rock-salt ZrC [Fm3̄m, No. 225], +2.25% biaxial strain in the (001) plane
functional: BLYP
density of states within about 0.2 eV of the Fermi level: 0.152 states/eV per atom
mean Fermi velocity: 5.471 10⁵ m/s
Drude plasma energy (mean over directions): 3.041 eV
Drude plasma energy (in the basal plane): 3.067 eV
Drude plasma energy (along c): 2.989 eV
resistivity times mean free path, ρλ (mean over directions): 33.17 10⁻¹⁶ Ω m²

B₂PSb [P4̄m2, No. 115], at 4 GPa
functional: PBEsol0
calculated band gap: 1.90 eV

Mg₃NF₃ [Pm3̄m, No. 221]
functional: DFT (LDA)
volume: 10.3 Å³ per atom
observed: volume 10.71 Å³/atom (diffraction)

InBN2 [P-4m2], +1% biaxial strain in the (110) plane
functional: HSE06@PBE
calculated smallest direct gap: 1.855 eV

Lu2VAsO8 [I-4m2]
functional: DFT (LDA)
hole mass (harmonic mean over directions): 6.377 m_e
highest zone-centre vibration of the computed cell: 905.5 cm⁻¹
energy of mixing from LuVO4 and LuAsO4 in the I41/amd structure: 0.437 meV/atom

Ba₅Ge₃H [I4/mcm, No. 140]
functional: r2SCAN+rVV10
formation energy: -0.68 eV per atom

galena (PbS) [Fm-3m]
functional: DFT-PBEsol
Poisson's ratio (Hill average): 0.268
longitudinal speed of sound in a polycrystal: 3.678 km/s
transverse speed of sound in a polycrystal: 2.071 km/s
elastic Debye temperature: 232.5 K
observed: Poisson's ratio 0.27 (295 K, Voigt-Reuss-Hill average of measured elastic constants), longitudinal speed of sound 3450 m/s (300 K, ultrasonic pulse-echo), transverse speed of sound 1900 m/s (300 K, ultrasonic pulse-echo), Debye temperature 225 K (cubic NaCl, calorimetric, three-dimensional Debye fit, 50 K to room temperature)

In₂NP [P3m1, No. 156]
functional: DFT-PBEsol
formation energy: 0.06 eV per atom

AlBPSb [P3m1, No. 156], on the lattice of GaBPSb
functional: HSE06@PBE
calculated band gap: 1.28 eV

C [R3̄m, No. 166]
functional: GFN1-xTB (tight binding)
volume: 8.7 Å³ per atom
observed: C (Fd-3m): volume 5.67 Å³/atom (323 K, diffraction)

InGaAl2N4 [Cm]
functional: DFT (LDA)
calculated band gap: 1.92 eV

wurtzite BP [P63mc], +0.8% biaxial strain in the (11-20) plane
functional: PBEsol on HSE06 bands+SOC
remark: doubtful
electron mobility at 300 K (mean over directions): 3368 cm²/(V s)
electron mobility at 300 K (in the strained plane, on average): 3703 cm²/(V s)
electron mobility at 300 K (normal to the strained plane): 2697 cm²/(V s)
hole mobility at 300 K (mean over directions): 2958 cm²/(V s)
hole mobility at 300 K (in the strained plane, on average): 1975 cm²/(V s)
observed: unstrained BP (F-43m): electron mobility 40 cm²/(V s) (300 K), hole mobility 70 cm²/(V s) (300 K)

alpha-GeSe [Pnma], sheet, 1 layer
functional: DFT (LDA)
calculated smallest direct gap: 1.105 eV
observed: GeSe (Pnma): smallest direct gap 1.52 eV (nanostructure, 4 layers, diffuse reflectance)

Nb₂TiN₃ [P6̄m2, No. 187]
functional: DFT-PBEsol
remark: doubtful
resistivity from phonons at 300 K (in the basal plane): 24.47 μΩ cm
resistivity from phonons at 300 K (along c): 114.0 μΩ cm
electron-phonon coupling constant λ: 0.265
electrons' mean free path at 300 K: 7.545 nm

W₄Co₃N₈ [P6₃/mmc, No. 194]
functional: DFT-r2SCAN
largest atomic moment: 2.08 μB
magnetisation: 0.00 T
size of the spin polarisation at Fermi level: 0.0 %
lead of parallel spins over the best other order: -14 meV per magnetic atom

NaMnTe2 [Fd-3m]
functional: DFT-r2SCAN
volume: 26.8 Å³ per atom

CsSnSb [Pnma]
functional: r2SCAN+rVV10
calculated least direct gap: 1.58 eV

Sc2TlC [P63/mmc]
functional: DFT-PBEsol
phonon-limited resistivity at 300 K along the best direction: 16.77 μΩ cm
ratio of the highest to the lowest resistivity by direction: 32.84
phonon-limited resistivity at 77 K by Ziman's formula: 5.02 μΩ cm
rise of the phonon-limited resistivity with temperature at 300 K: 0.35 % per K
Drude lifetime of the electrons at 300 K: 15.5 fs
plasma energy in PBEsol: 3.57 eV

MoTaN₂ [P3̄m1, No. 164]
functional: DFT-PBEsol
lattice constant a: 2.869 Å
lattice constant c: 5.734 Å
density: 12.39 g/cm³
mean distance to the nearest neighbour: 2.186 Å
shortest distance between two atoms: 2.182 Å

β-Zn2P2O7 [C2/m]
functional: DFT-r2SCAN
hole self-trapping energy: 0.65 eV
depth of the self-trapped hole's level: 2.41 eV

AlRuTi₂ [P4/mmm, No. 123]
functional: DFT-PBE
remark: doubtful: it includes the strain energy of another functional's geometry
formation energy: -0.49 eV per atom

Mg₉Se₈I₂ [P3̄m1, No. 164]
functional: r2SCAN+rVV10
lowest optical vibration at Γ: 17 cm⁻¹
highest vibration at Γ, with the longitudinal shift: 373 cm⁻¹
least principal static permittivity: 10.45

K2CoCuH6 [I4/mmm]
functional: DFT-r2SCAN
density: 3.12 g/cm³
energy above competing phases: 135 meV/atom
cohesive energy: 2.52 eV/atom

RbNiO3 [P63/mmc]
functional: r2SCAN+U
largest atomic moment: 0.29 μB
magnetisation: 0.15 T
size of the spin polarisation at Fermi level: 100 %
lead of parallel spins over the best other order: 5 meV per magnetic atom